First-principles data

| Crystal | Symmetry | Case | experimental value | Functional | Remark | Result |
|---|---|---|---|---|---|---|
| ferropseudobrookite (FeTi2O5) | - | (100) facet, terminated by a half-occupied layer of FeTi2O5, with FeTi2O5 beneath | - | r2SCAN+U | - | m_loc of the uppermost Fe sites 3.35 μB |
| interface between Sn(100) and tetragonal zirconia-type ZrO2(101) | - | - | - | r2SCAN+rVV10 | this method failed a lab check: a work of adhesion's change between two substrates | work of separation W_sep 0.530 J m⁻²; work of adhesion W_ad (at most 2γ_metal) 0.526 J m⁻²; Young–Dupré contact angle 96.6 ° |
| CaMgO2 (102) | Pmmn, No. 59 | - | - | r2SCAN | - | γ_surf 0.84 J m⁻² |
| ZrMoSi | Pnma, No. 62 | - | - | r2SCAN | - | electric field gradient V_zz at Zr 2.72 ×10²¹ V/m²; asymmetry parameter η of the Zr EFG tensor 0.17; Zr quadrupolar coupling magnitude 11.6 MHz; position of the highest-frequency peak in the zirconium NQR spectrum 3.45 MHz; electric field gradient V_zz at Mo 6.43 ×10²¹ V/m²; asymmetry parameter η of the Mo EFG tensor 0.94 |
| Zr2N2O | C2/m, No. 12 | - | - | HSE06 | - | lowest zone-center optical phonon frequency (negative if imaginary) 128.3 cm^-1 |
| Li2TaNbRu2Si2 | P-4m2, No. 115 | - | - | r2SCAN shifted to the HSE06 gap | - | refractive index extrapolated to infinite wavelength 4.32; high-frequency dielectric constant 18.6; RI at 589 nm 6.13; birefringence Δn at long wavelengths 0.000; refractive-index anisotropy at 589 nm 0.080; energy at which direct absorption first reaches 1 per micrometre 2.12 eV |
| SrAgMgF6 | P4_2nm, No. 102 | - | - | r2SCAN | - | highest spin moment in any atom-centred sphere 0.59 μB; energy by which the best altermagnetic configuration is favored over the best non-altermagnetic one -3.8 meV per magnetic atom |
| PbSnO3 | R-3 | - | PbSnO3 (Fd-3m): volume = 15.39 Å³/atom (diffraction) | MACE-MPA-0 (machine-learned potential) | doubtful: it relaxed to a cell whose proportions differ from the given one's by over 8% | cell volume per atom 19.4 Å^3/atom |
| Nb2FeCo3 | P6_3/mmc, No. 194 | - | - | r2SCAN | - | electric field gradient V_zz at Nb -0.93 ×10²¹ V/m²; asymmetry parameter η of the Nb EFG tensor 0.46; Nb quadrupolar coupling magnitude 7.22 MHz; position of the highest-frequency peak in the niobium NQR spectrum 1.18 MHz; electric field gradient V_zz at Fe -2.90 ×10²¹ V/m²; asymmetry parameter η of the Fe EFG tensor 0.18 |
| amorphous As15Ge14Se66Te5 | - | - | - | r2SCAN+rVV10 | a learned potential made the glass | mass density (ρ) 4.333 g/cm³; Young's modulus E 13.836 GPa; mean coordination number (MCN) 2.437; average nearest-neighbor bond length 2.414 Å; formation energy -0.084 eV atom⁻¹ |
| BaSn3S4 | Pm | - | - | r2SCAN and r2SCAN+rVV10 | signs depend on the cell's orientation | electronic contribution to the Pockels coefficient r33 1.95 pm/V; electronic contribution to the Pockels coefficient r62 -1.31 pm/V; electronic contribution to the Pockels coefficient r23 -0.75 pm/V; electronic contribution to the Pockels coefficient r42 -0.89 pm/V; electronic contribution to the Pockels coefficient r11 -0.96 pm/V; electronic contribution to the Pockels coefficient r31 -0.16 pm/V |
| Hf2CuAl3 | R-3m | - | - | r2SCAN | - | net magnetization 0.10 Bohr magnetons per atom |